Calculated properties

- AlGdO3 in R-3c, No. 167: a learned potential, harmonic, at constant volume, on a structure that the potential relaxed and DFT didn't MLIP harmonic C_V(298 K) 90.5 J/(mol K)
- Mo in Im-3m: PET-OMAD-S (machine-learned potential) isotropically averaged linear thermal expansion coefficient (TEC) at 300 K 5.530 ppm/K, overall Grueneisen parameter (T = 300 K) 1.703, C_p(300 K) 23.45 J/(mol K), entropy at 298.15 K 29.19 J/(mol K) [experimental value: linear thermal expansion coefficient = 5 10⁻⁶/K (polycrystal, 298 to 373 K, dilatometry), Grüneisen parameter = 1.58, heat capacity = 24.5 J/(mol K) (273 to 373 K, mean over range), standard entropy = 6.83 cal/(mol K) (298 K, low-temperature calorimetry)]